First-principles data

Compound & Space group & Case & Functional & Remark & Calculated energy gap [eV] & expt. \\
\hline
LuNi0.5Mn0.5O3 & Pnma & random-alloy phase & HSE06 & - & 1.65 & undoped LuNi0.5Mn0.5O3 (P21/c): band gap 1.56 eV (UV-visible absorption) \\
K4Co2W2N7 & P-1 & - & HSE06 & - & 1.58 & - \\
triclinic NaTiSi2O6 & - & - & HSE06 & - & 2.99 & - \\
Al3P2Sb & Imm2 & - & HSE03 & - & 1.13 & - \\
SmAlO3 & Pnma & - & DD-r2SCANH & 4f levels left out & 7.28 & - \\
Cd2Sn2Sb3As & C2 & - & r2SCAN+rVV10 & - & 0.00 & - \\
Ag2AuAl & C2/m & - & r2SCAN & - & 0.00 & - \\
Cs2AgAuCl6 & I4/mmm & - & HISS+SOC & - & 2.30 & - \\